Calculated properties

At the HSE06@PBE level, cubic boron nitride (under 6 GPa pressure) shows a calculated lowest direct bandgap of 10.70 eV. When BN (hexagonal (h-BN), P63/mmc) is measured, the smallest direct gap is 6.4 eV (film, 300 K, photocurrent spectroscopy).
According to HSE06@PBE, aluminum nitride (uniaxially strained by +1.5% along [11-20]) has a calculated lowest direct bandgap of 5.409 eV. In experiments on unstrained AlN (adamantine, P63mc), the band gap is 6.2 eV (300 K).
At the GW (G0W0@PBE) level, cubic barium chloride [Fm-3m, #225] (under 4 GPa pressure) shows a calculated lowest direct bandgap of 8.051 eV.
According to WC, zinc-blende BeSe [F-43m] has a calculated lowest direct bandgap of 4.218 eV. In the lab, it shows a smallest direct gap of 5.5 eV (zincblende, direct gap at zone centre).